| Compound | Space group | Case | Theory | Remark | Result | experimental value |
|---|---|---|---|---|---|---|
| Ho2ZrS5 | Pnma | - | r2SCAN | - | m*_DOS (electrons) 0.92 mₑ; N_c at room temperature 2.2e+19 cm⁻³; spacing of the two lowest CBs 0.27 eV; m_h* 0.71 mₑ; effective hole mass for density of states calculations 0.68 mₑ; valence band effective density of states N_v at room temperature 1.4e+19 cm⁻³ | - |
| 6H-perovskite Ba3MgSb2O9 | - | antimony vacancy | r2SCAN with HSE06 band edges | - | number of unpaired electrons (q = -4) 1; number of unpaired electrons (q = -5) 0.00 | - |
| monoclinic gallium telluride | C2/m | bromine at the tellurium position, on the 4i (0.04, 0, 0.33) site | r2SCAN+rVV10 with HSE06 band edges | - | (+/-) defect level above the top of the valence band 1.04 eV; (+/-) defect level below the bottom of the conduction band 0.64 eV | - |
| Ca4PBr5 | C2/m | temperature: 300, bands: hse06, carriers: electrons, doping: 19 | phonons at Γ and the response to a field (r2SCAN) | - | static dielectric constant used in AMSET 7.3; effective PO phonon energy ħω_PO 29 meV | - |
| Sn2Se3S | Pm | at 600 K | r2SCAN+rVV10 | - | phonon frequency below which 50% of the heat is carried 48 cm^-1; phonon frequency below which 90% of the heat is carried 104 cm^-1 | - |
| K2Ga2As3 | P21/c | - | r2SCAN+rVV10 | - | mean Bader basin volume V_Bader of K 22.0 Å3; mean Bader basin volume V_Bader of Ga 16.6 Å3; mean Bader basin volume V_Bader of As 34.0 Å3 | - |
| Ag2CdSnS4 | I-42m | vanadium at the tin position, growth conditions most conducive to defect formation | r2SCAN+rVV10 with HSE06 band edges | - | formation energy for E_F in the middle of the band gap 0.80 eV | - |
| K3Sr3OsO8 | R-3m | - | r2SCAN | - | DOS(E_F) (with SOC) 0.27 per eV per atom | - |
| Mg2Si | Fm-3m | - | HSEsol | - | calculated bandgap energy 0.50 eV | band gap = 0.77 eV (cubic) |
| NpHICl | R3m | - | r2SCAN+rVV10 | - | calculated monolayer band gap 1.86 eV; calculated minimum vertical band gap of the free-standing layer 1.88 eV; calculated monolayer bandgap with SOC 1.62 eV | - |
| ordered Mg0.5Hg0.5S(010) slab | Cm | thickness t = 9.4 Å | HISS | doubtful: the cell's symmetry or starting geometry may have kept it from a lower structure | surface electron affinity χ 3.90 eV | - |
| LuPu2O4 | Fd-3m | - | r2SCAN+U | - | small-sphere absorption in water over the 400–700 nm range 12 μm²/μm³; small-sphere absorption in water over the 700–1350 nm range 6.8 μm²/μm³ | - |
| BiInSe2 | R3m | - | LDA | - | calculated minimum direct energy gap 0.632 eV | - |
| Ag2CdSiTeSe3 | Cm | holes | r2SCAN with spin–orbit coupling | The undoped crystal's own electrons and holes change the coefficient by 10 μV/K or more up to 10¹⁸ per cm³ at 600 K and up to 10¹⁹ at 900 K, and the second set's often at heavier doping and lower temperature too. Those values, of which some even have their sign reversed, hang on the gap, and on giving electrons and holes the same relaxation time. r2SCAN usually makes a gap too narrow. HSE06 gives these bands a gap of 1.20 eV | Seebeck coefficient at room temperature and a carrier concentration of 1e+18 cm⁻³ 609 μV/K; Seebeck coefficient at room temperature and a carrier concentration of 1e+19 cm⁻³ 412 μV/K; Seebeck coefficient at room temperature and a carrier concentration of 1e+20 cm⁻³ 220 μV/K; Seebeck coefficient at room temperature and a carrier concentration of 1e+21 cm⁻³ 52 μV/K | - |
| ordered Al0.5In0.5Bi2Se4 | P2/m | uniaxial [100] strain of +2% | r2SCAN | - | largest In–ligand distance in the first coordination shell 2.829 Å; average transverse strain -0.765 % | - |
| NaP4N7 | C2/c | - | r2SCAN | - | E_form -0.61 eV per atom | - |
| W6Mo(40-41) slab | R-3 | - | r2SCAN | - | surface energy 3.82 J/m^2 | - |
| Sr3PtI3 | P21/m | - | r2SCAN+rVV10 | - | DOS(E_F) (with SOC) 0.35 per eV per atom | - |
| strontium thiocyanate | C2/c | holes | r2SCAN with spin–orbit coupling | - | Seebeck coefficient at 600 K and a carrier concentration of 1e+18 cm⁻³ 745 μV/K; Seebeck coefficient at 600 K and a carrier concentration of 1e+19 cm⁻³ 547 μV/K; Seebeck coefficient at 600 K and a carrier concentration of 1e+20 cm⁻³ 350 μV/K; Seebeck coefficient at 600 K and a carrier concentration of 1e+21 cm⁻³ 159 μV/K | - |
| Ba4AgCuO6 | Cmcm | - | r2SCAN | - | wavenumber of the most intense Raman band 532 cm^-1; integrated intensity of the strongest Raman line as a percentage of the total 45; Raman scattering efficiency S of the strongest mode 10000 ×10⁻⁹ per cm per sr; differential Raman cross section per unit volume summed over all lines 23000 ×10⁻⁹ per cm per sr; average high-frequency dielectric constant ε_∞ 5.39 | - |
| Y3AlGe3 | Cmcm | - | r2SCAN | metallic, and in good metals electrons carry most of the heat | Pugh ratio (K/G) 1.51; longitudinal speed of sound 5.33 km/s; transverse acoustic velocity 3.16 km/s; average sound velocity 3.50 km/s; Debye temp. 374 K; glass limit of κ_lat 0.83 W/m-K | - |
| MgSnF4 | P-1 | (001) surface, ending in Sn over 2 F, from the bulk band edges | HSE06 | - | surface ionization potential 6.45 eV | - |
| BiIn4Te3 | I4/mmm | - | r2SCAN+rVV10 | - | rigidity modulus 22.3 GPa; Young's modulus 58.2 GPa; lateral contraction ratio ν 0.31; D_calc 7.35 g/cm3; bulk modulus of elasticity 50.5 GPa; Ranganathan–Ostoja-Starzewski anisotropy index 0.66 | - |
| NdCrB4 | Pbam | - | r2SCAN | - | average volume per atom 10.5 Å³ per atom | - |
| CrIrSbO6 | P42nm | - | r2SCAN+U | - | valence band effective density of states N_v at room temperature 2.8e+20 cm⁻³; splitting between the top valence band and the next same-spin band 0.00 eV; absolute energy difference between the majority- and minority-spin VBMs 0.30 eV | - |
| NiMn2O8 | P-3 | - | r2SCAN+U+rVV10 shifted to the HSE06 gap | - | calculated E_onset − E_g 0.18 eV; direct-transition absorption coefficient α(589 nm) 0.00 per μm; ideal solar cell efficiency η (thickness L = 0.5 μm, direct absorption) 13.0 % | - |
| Sc2Ag4In3 | P-3m1 | - | r2SCAN | - | average volume per atom 19.9 Å³ per atom | - |
| ordered MgRuSn0.5Ge0.5 | P4mm | - | r2SCAN | - | N_4d(E_F) of Ru in states/(eV·Ru atom) 0.76; N_5s(E_F) of Sn in states/(eV·Sn atom) 0.005; N_5p(E_F) of Sn in states/(eV·Sn atom) 0.19; N_4s(E_F) of Ge in states/(eV·Ge atom) 0.026; N_4p(E_F) of Ge in states/(eV·Ge atom) 0.20 | - |
| VCo2Al | Fm-3m | - | PBEsol | - | density of states within about 0.2 eV of the Fermi energy 0.537 states/eV per atom; average Fermi velocity 2.364 10⁵ m/s; DOS spin polarization near E_F 82.18 %; highest spin magnetic moment among all atomic sites 0.896 μ_B | ordered moment = 0.92 μB (for Co) |
| In7GeIrO8 | F-43m | O 1s core level | HSE06 | - | binding energy E_B (E_VBM = 0) 528.36 eV | - |
| Rb2Zr6O13 | C2/m | - | r2SCAN | - | calculated smallest direct gap 4.98 eV | - |
| Sr4Mn3O8Cl2 | I4/mmm | - | r2SCAN+U+rVV10 | - | ω_max 744 cm^-1; ω_LO,max at Γ 680 cm^-1; phonon band centre 291 cm^-1; Debye temperature from the mean phonon frequency 558 K; largest gap in the phonon spectrum 0 cm^-1; zero-point vibrational energy 54.1 meV per atom | - |